Task: estimate the DFT (PBEsol) result for Cu3Au-type TiIr3.
Answer: lowest optical phonon at the zone centre (negative if imaginary) 133.4 cm⁻¹, mean linear thermal expansion coefficient at 300 K 6.525 10⁻⁶/K, mean Grüneisen parameter at 300 K 2.271, heat capacity at constant pressure at 300 K 97.32 J/(mol K) and entropy at 298.15 K 130.24 J/(mol K)

Q: What does PET-OMAD-S (machine-learned potential) give for ilmenite-type MgSnO3 [R-3]?
A: The lowest optical phonon at the zone centre (negative if imaginary) is 148.4 cm⁻¹, the mean linear thermal expansion coefficient at 300 K is 7.712 10⁻⁶/K, the mean Grüneisen parameter at 300 K is 1.212, the heat capacity at constant pressure at 300 K is 95.90 J/(mol K) and the entropy at 298.15 K is 84.70 J/(mol K).

In the lab, ScPO4 (I41/amd) shows a linear thermal expansion coefficient of 5.5 10⁻⁶/K (zircon, 293 to 1473 K, average over axes, high-temperature XRD), a linear thermal expansion coefficient of 8.4 10⁻⁶/K (zircon, along c, 293 to 1473 K, high-temperature XRD) and a heat capacity of 93.05 J/(mol K) (298 K).
Q: What does DFT (PBEsol) give for xenotime-type ScPO4?
A: The lowest optical phonon at the zone centre (negative if imaginary) is 119.1 cm⁻¹, the mean linear thermal expansion coefficient at 300 K is 5.381 10⁻⁶/K, the thermal expansion coefficient across the c axis at 300 K is 5.404 10⁻⁶/K, the thermal expansion coefficient along the c axis at 300 K is 5.334 10⁻⁶/K, the mean Grüneisen parameter at 300 K is 0.999 and the heat capacity at constant pressure at 300 K is 98.52 J/(mol K).

Task: estimate the PET-OMAD-S (machine-learned potential) result for BaGe2 [P-3m1].
Answer: lowest optical phonon at the zone centre (negative if imaginary) 103.0 cm⁻¹, mean linear thermal expansion coefficient at 300 K 18.23 10⁻⁶/K, thermal expansion coefficient across the c axis at 300 K 22.78 10⁻⁶/K, thermal expansion coefficient along the c axis at 300 K 9.145 10⁻⁶/K, mean Grüneisen parameter at 300 K 1.665 and heat capacity at constant pressure at 300 K 74.34 J/(mol K)

Q: What does DFT (PBEsol) give for Pb2CdS3 [#164]?
A: The lowest optical phonon at the zone centre (negative if imaginary) is 49.48 cm⁻¹, the mean linear thermal expansion coefficient at 300 K is 18.36 10⁻⁶/K, the thermal expansion coefficient across the c axis at 300 K is 15.35 10⁻⁶/K, the thermal expansion coefficient along the c axis at 300 K is 24.37 10⁻⁶/K, the mean Grüneisen parameter at 300 K is 2.188 and the heat capacity at constant pressure at 300 K is 149.58 J/(mol K).

Q: What does PET-OMAD-S (machine-learned potential) give for B2NAs [#115]?
A: The lowest optical phonon at the zone centre (negative if imaginary) is 298.3 cm⁻¹, the mean linear thermal expansion coefficient at 300 K is 2.732 10⁻⁶/K, the thermal expansion coefficient across the c axis at 300 K is 8.195 10⁻⁶/K, the thermal expansion coefficient along the c axis at 300 K is -8.192 10⁻⁶/K, the mean Grüneisen parameter at 300 K is 0.604 and the heat capacity at constant pressure at 300 K is 61.56 J/(mol K).

Q: What does DFT (PBEsol) give for MgZnSe2 [#160]?
A: The lowest optical phonon at the zone centre (negative if imaginary) is 50.70 cm⁻¹, the mean electronic relative permittivity is 6.013, the mean linear thermal expansion coefficient at 300 K is 6.204 10⁻⁶/K, the mean Grüneisen parameter at 300 K is 0.644, the heat capacity at constant pressure at 300 K is 93.52 J/(mol K) and the entropy at 298.15 K is 138.64 J/(mol K).

Q: What does PET-OMAD-S (machine-learned potential) give for VAs [#194]?
A: The lowest optical phonon at the zone centre (negative if imaginary) is 189.3 cm⁻¹, the mean linear thermal expansion coefficient at 300 K is 10.20 10⁻⁶/K, the thermal expansion coefficient across the c axis at 300 K is 15.30 10⁻⁶/K, the thermal expansion coefficient along the c axis at 300 K is 0.019 10⁻⁶/K, the mean Grüneisen parameter at 300 K is 1.659 and the heat capacity at constant pressure at 300 K is 45.90 J/(mol K).

Measurements on NbB2 (P6/mmm) at ambient pressure find a linear thermal expansion coefficient of 8 10⁻⁶/K, a linear thermal expansion coefficient of 5.51 10⁻⁶/K (polycrystal, in the basal plane, 298 to 1023 K, high-temperature X-ray diffraction) and a linear thermal expansion coefficient of 8.5 10⁻⁶/K (powder, along c, 300 K, high-temperature X-ray diffraction). Measurements on NbB2 (hexagonal, P6/mmm) at ambient pressure find a heat capacity of 48 J/(mol K).
Task: estimate the PET-OMAD-S (machine-learned potential) result for AlB2-type NbB2 (under 2 GPa pressure).
Answer: lowest optical phonon at the zone centre (negative if imaginary) 406.7 cm⁻¹, mean linear thermal expansion coefficient at 300 K 8.585 10⁻⁶/K, thermal expansion coefficient across the c axis at 300 K -2.704 10⁻⁶/K, thermal expansion coefficient along the c axis at 300 K 31.16 10⁻⁶/K, mean Grüneisen parameter at 300 K 2.160 and heat capacity at constant pressure at 300 K 50.43 J/(mol K)

Q: What does PET-OMAD-S (machine-learned potential) give for Heusler LuPd2In [#225]?
A: The lowest optical phonon at the zone centre (negative if imaginary) is 81.74 cm⁻¹, the mean linear thermal expansion coefficient at 300 K is 16.57 10⁻⁶/K, the mean Grüneisen parameter at 300 K is 2.554, the heat capacity at constant pressure at 300 K is 101.44 J/(mol K) and the entropy at 298.15 K is 180.96 J/(mol K).

Experimentally, Sc (P63/mmc) has a linear thermal expansion coefficient of 10 10⁻⁶/K, a Grüneisen parameter of 1.16 (hcp (α), 298 K), a heat capacity of 25.6 J/(mol K) (hcp) and a standard entropy of 34.6 J/(mol K) (298.15 K, evaluated compilation).
Q: What does DFT (PBEsol) give for hcp Sc [#194]?
A: The lowest optical phonon at the zone centre (negative if imaginary) is 135.7 cm⁻¹, the mean linear thermal expansion coefficient at 300 K is 8.959 10⁻⁶/K, the mean Grüneisen parameter at 300 K is 0.880, the heat capacity at constant pressure at 300 K is 25.10 J/(mol K) and the entropy at 298.15 K is 34.01 J/(mol K).

Task: estimate the DFT (PBEsol) result for A15 Ti3Sb.
Answer: lowest optical phonon at the zone centre (negative if imaginary) 97.48 cm⁻¹, mean linear thermal expansion coefficient at 300 K 9.490 10⁻⁶/K, mean Grüneisen parameter at 300 K 1.552, heat capacity at constant pressure at 300 K 99.48 J/(mol K) and entropy at 298.15 K 130.76 J/(mol K)

Experiment gives Bi (R-3m) at ambient pressure a linear thermal expansion coefficient of 13 10⁻⁶/K (at STP) and a Grüneisen parameter of 1.1. Experiment gives Bi (metallic, R-3m) at ambient pressure a standard entropy of 13.6 cal/(mol K) (298 K). Experiment gives Bi (α-As type, R-3m) at ambient pressure a heat capacity of 25.52 J/(mol K) (298 K).
Q: What does DFT (PBEsol) give for rhombohedral Bi (under 2 GPa pressure)?
A: The lowest optical phonon at the zone centre (negative if imaginary) is 61.03 cm⁻¹, the mean linear thermal expansion coefficient at 300 K is 5.727 10⁻⁶/K, the mean Grüneisen parameter at 300 K is 0.685, the heat capacity at constant pressure at 300 K is 24.92 J/(mol K) and the entropy at 298.15 K is 54.89 J/(mol K).

When CdS (P63mc) is measured, the linear thermal expansion coefficient is 4 10⁻⁶/K (wurtzite), the Grüneisen parameter is 0.61 (298 K), the heat capacity is 47.6 J/(mol K) (300 K) and the standard entropy is 71 J/(mol K) (wurtzite, 298 K).
Q: What does DFT (PBEsol) give for wurtzite CdS?
A: The lowest optical phonon at the zone centre (negative if imaginary) is 44.11 cm⁻¹, the mean linear thermal expansion coefficient at 300 K is 3.568 10⁻⁶/K, the mean Grüneisen parameter at 300 K is 0.424, the heat capacity at constant pressure at 300 K is 46.34 J/(mol K) and the entropy at 298.15 K is 72.84 J/(mol K).

Q: What does DFT (PBEsol) give for Li2AuSn [#216]?
A: The lowest optical phonon at the zone centre (negative if imaginary) is 116.3 cm⁻¹, the mean linear thermal expansion coefficient at 300 K is 20.25 10⁻⁶/K, the mean Grüneisen parameter at 300 K is 1.756, the heat capacity at constant pressure at 300 K is 94.48 J/(mol K) and the entropy at 298.15 K is 135.68 J/(mol K).

Q: What does PET-OMAD-S (machine-learned potential) give for TaP [#109]?
A: The lowest optical phonon at the zone centre (negative if imaginary) is 134.8 cm⁻¹, the mean linear thermal expansion coefficient at 300 K is 5.919 10⁻⁶/K, the mean Grüneisen parameter at 300 K is 1.525, the heat capacity at constant pressure at 300 K is 43.70 J/(mol K) and the entropy at 298.15 K is 50.14 J/(mol K).

Task: estimate the PET-OMAD-S (machine-learned potential) result for Cd3SnTe4 [#123].
Answer: lowest optical phonon at the zone centre (negative if imaginary) 18.75 cm⁻¹, mean linear thermal expansion coefficient at 300 K 19.86 10⁻⁶/K, thermal expansion coefficient across the c axis at 300 K 19.87 10⁻⁶/K, thermal expansion coefficient along the c axis at 300 K 19.85 10⁻⁶/K, mean Grüneisen parameter at 300 K 1.990 and heat capacity at constant pressure at 300 K 203.84 J/(mol K)

Task: estimate the DFT (PBEsol) result for YAg2Sn [Fm-3m].
Answer: lowest optical phonon at the zone centre (negative if imaginary) 94.43 cm⁻¹, mean linear thermal expansion coefficient at 300 K 17.78 10⁻⁶/K, mean Grüneisen parameter at 300 K 2.324, heat capacity at constant pressure at 300 K 102.08 J/(mol K) and entropy at 298.15 K 186.72 J/(mol K)

Task: estimate the DFT (PBEsol) result for NiAl3 [#187].
Answer: lowest optical phonon at the zone centre (negative if imaginary) 111.3 cm⁻¹, mean linear thermal expansion coefficient at 300 K 16.39 10⁻⁶/K, thermal expansion coefficient across the c axis at 300 K 19.47 10⁻⁶/K, thermal expansion coefficient along the c axis at 300 K 10.22 10⁻⁶/K, mean Grüneisen parameter at 300 K 1.930 and heat capacity at constant pressure at 300 K 93.88 J/(mol K)

Q: What does PET-OMAD-S (machine-learned potential) give for LiCoSe2 [#166]?
A: The lowest optical phonon at the zone centre (negative if imaginary) is 154.6 cm⁻¹, the mean linear thermal expansion coefficient at 300 K is 24.25 10⁻⁶/K, the mean Grüneisen parameter at 300 K is 1.670, the heat capacity at constant pressure at 300 K is 96.00 J/(mol K) and the entropy at 298.15 K is 122.76 J/(mol K).

As measured, Hf (P63/mmc) at ambient pressure has a Grüneisen parameter of 1 and a standard entropy of 43.6 J/(mol K) (298 K). As measured, Hf (hcp, P63/mmc) at ambient pressure has a linear thermal expansion coefficient of 5.9 10⁻⁶/K and a heat capacity of 25.7 J/(mol K) (298 K, commercially pure, 0.2-3% Zr).
Q: What does DFT (PBEsol) give for hcp Hf [#194] (under 4.5 GPa pressure)?
A: The lowest optical phonon at the zone centre (negative if imaginary) is 77.51 cm⁻¹, the mean linear thermal expansion coefficient at 300 K is 5.261 10⁻⁶/K, the mean Grüneisen parameter at 300 K is 1.027, the heat capacity at constant pressure at 300 K is 25.07 J/(mol K) and the entropy at 298.15 K is 43.96 J/(mol K).

As measured, HfB2 (P6/mmm) has a linear thermal expansion coefficient of 5.5 10⁻⁶/K (ceramic, mean up to the given temperature), a linear thermal expansion coefficient of 6.39 10⁻⁶/K (polycrystal, in the basal plane, 298 to 1023 K, high-temperature X-ray diffraction), a linear thermal expansion coefficient of 6 10⁻⁶/K (along c, 300 K, high-temperature X-ray powder diffraction) and a heat capacity of 49.45 J/(mol K) (AlB2 type).
Q: What does DFT (PBEsol) give for AlB2-type HfB2 [P6/mmm]?
A: The lowest optical phonon at the zone centre (negative if imaginary) is 450.2 cm⁻¹, the mean linear thermal expansion coefficient at 300 K is 4.686 10⁻⁶/K, the thermal expansion coefficient across the c axis at 300 K is 3.953 10⁻⁶/K, the thermal expansion coefficient along the c axis at 300 K is 6.153 10⁻⁶/K, the mean Grüneisen parameter at 300 K is 1.358 and the heat capacity at constant pressure at 300 K is 48.39 J/(mol K).

Task: estimate the DFT (PBEsol) result for HfNbC2 [#123].
Answer: lowest optical phonon at the zone centre (negative if imaginary) 192.6 cm⁻¹, mean linear thermal expansion coefficient at 300 K 5.598 10⁻⁶/K, thermal expansion coefficient across the c axis at 300 K 5.717 10⁻⁶/K, thermal expansion coefficient along the c axis at 300 K 5.360 10⁻⁶/K, mean Grüneisen parameter at 300 K 1.801 and heat capacity at constant pressure at 300 K 75.44 J/(mol K)

Q: What does PET-OMAD-S (machine-learned potential) give for Li3As [#194]?
A: The lowest optical phonon at the zone centre (negative if imaginary) is 78.26 cm⁻¹, the mean linear thermal expansion coefficient at 300 K is 24.43 10⁻⁶/K, the thermal expansion coefficient across the c axis at 300 K is 23.44 10⁻⁶/K, the thermal expansion coefficient along the c axis at 300 K is 26.42 10⁻⁶/K, the mean Grüneisen parameter at 300 K is 1.125 and the heat capacity at constant pressure at 300 K is 87.40 J/(mol K).

Task: estimate the DFT (PBEsol) result for HfS2 [#14].
Answer: lowest optical phonon at the zone centre (negative if imaginary) 74.19 cm⁻¹, mean linear thermal expansion coefficient at 300 K 6.369 10⁻⁶/K, mean Grüneisen parameter at 300 K 0.666, heat capacity at constant pressure at 300 K 67.86 J/(mol K) and entropy at 298.15 K 87.18 J/(mol K)

In the lab, HfPd2Al (Fm-3m) shows a linear thermal expansion coefficient of 14 10⁻⁶/K (cubic Heusler, 293 to 723 K, high-temperature powder x-ray diffraction).
Task: estimate the DFT (PBEsol) result for Heusler HfPd2Al [Fm-3m].
Answer: lowest optical phonon at the zone centre (negative if imaginary) 81.12 cm⁻¹, mean linear thermal expansion coefficient at 300 K 11.79 10⁻⁶/K, mean Grüneisen parameter at 300 K 2.444, heat capacity at constant pressure at 300 K 99.56 J/(mol K) and entropy at 298.15 K 164.76 J/(mol K)

Task: estimate the DFT (PBEsol) result for VFe2In [#225].
Answer: lowest optical phonon at the zone centre (negative if imaginary) 174.7 cm⁻¹, mean linear thermal expansion coefficient at 300 K 9.684 10⁻⁶/K, mean Grüneisen parameter at 300 K 2.079, heat capacity at constant pressure at 300 K 94.28 J/(mol K) and entropy at 298.15 K 113.12 J/(mol K)

Q: What does PET-OMAD-S (machine-learned potential) give for KHgAs [P63/mmc]?
A: The lowest optical phonon at the zone centre (negative if imaginary) is 30.99 cm⁻¹, the mean linear thermal expansion coefficient at 300 K is 30.70 10⁻⁶/K, the mean Grüneisen parameter at 300 K is 1.500, the heat capacity at constant pressure at 300 K is 76.14 J/(mol K) and the entropy at 298.15 K is 145.02 J/(mol K).

Task: estimate the DFT (PBEsol) result for Heusler YPd2Sn.
Answer: lowest optical phonon at the zone centre (negative if imaginary) 66.84 cm⁻¹, mean linear thermal expansion coefficient at 300 K 18.69 10⁻⁶/K, mean Grüneisen parameter at 300 K 3.201, heat capacity at constant pressure at 300 K 103.96 J/(mol K) and entropy at 298.15 K 184.08 J/(mol K)

Measurements on Ag3Sn (Pmmn) find a linear thermal expansion coefficient of 21 10⁻⁶/K (298 to 333 K) and a standard entropy of 187.5 J/(mol K) (298.15 K, solid-state EMF at 327-427 K).
Task: estimate the DFT (PBEsol) result for Ag3Sn [#221].
Answer: lowest optical phonon at the zone centre (negative if imaginary) 89.40 cm⁻¹, mean linear thermal expansion coefficient at 300 K 20.65 10⁻⁶/K, mean Grüneisen parameter at 300 K 2.777, heat capacity at constant pressure at 300 K 103.84 J/(mol K) and entropy at 298.15 K 184.44 J/(mol K)

Q: What does DFT (PBEsol) give for PtCu2 [#71]?
A: The lowest optical phonon at the zone centre (negative if imaginary) is 131.0 cm⁻¹, the mean linear thermal expansion coefficient at 300 K is 11.29 10⁻⁶/K, the mean Grüneisen parameter at 300 K is 2.182, the heat capacity at constant pressure at 300 K is 73.65 J/(mol K) and the entropy at 298.15 K is 104.97 J/(mol K).

Q: What does DFT (PBEsol) give for LiMgPdCd [#216]?
A: The lowest optical phonon at the zone centre (negative if imaginary) is 137.2 cm⁻¹, the mean linear thermal expansion coefficient at 300 K is 17.48 10⁻⁶/K, the mean Grüneisen parameter at 300 K is 1.697, the heat capacity at constant pressure at 300 K is 95.40 J/(mol K) and the entropy at 298.15 K is 133.36 J/(mol K).